Computed values

- CoTi<sub>4</sub>Se<sub>8</sub> (space group No. 12): r2SCAN mean atomic volume 20.5 Å³/atom
- LuAg<sub>3</sub>Sb<sub>2</sub> (space group No. 129), no spin: r²SCAN+rVV10 mean atomic volume 21.2 Å³/atom
- Pt3Rh (space group Pm-3m): MACE-MPA-0 (machine-learned potential) mean atomic volume 15.3 Å³/atom
- Ca<sub>4</sub>SnO<sub>5</sub> (space group No. 85): r2SCAN mean atomic volume 14.3 Å³/atom
- Sn2IF3 (space group Cmcm): r2SCAN mean atomic volume 23.0 Å³/atom [experiment: volume 22.97 Å³/atom (diffraction)]
- Bi<sub>4</sub>ZnO<sub>9</sub> (space group No. 13): r2SCAN mean atomic volume 14.4 Å³/atom
- n-butane (C<sub>4</sub>H<sub>10</sub>), -1.2% biaxial strain in the (001) plane: r²SCAN+D3(BJ) (remark: doubtful: two programs disagree under rVV10) mean atomic volume 7.4 Å³/atom
- SrCa<sub>2</sub>P<sub>2</sub> (space group No. 164): PET-OMat-S+D3(BJ) (machine-learned potential) mean atomic volume 27.6 Å³/atom
- Na<sub>2</sub>LaSbTe<sub>4</sub> (space group No. 10): MS-B86bl mean atomic volume 34.2 Å³/atom
- RbFeNbS<sub>3</sub> (space group No. 11): r2SCAN mean atomic volume 21.9 Å³/atom
- Ba3Y2O6 (space group R-3c): r2SCAN mean atomic volume 17.9 Å³/atom
- Ta<sub>4</sub>Rh<sub>3</sub> (space group No. 191): r2SCAN mean atomic volume 16.2 Å³/atom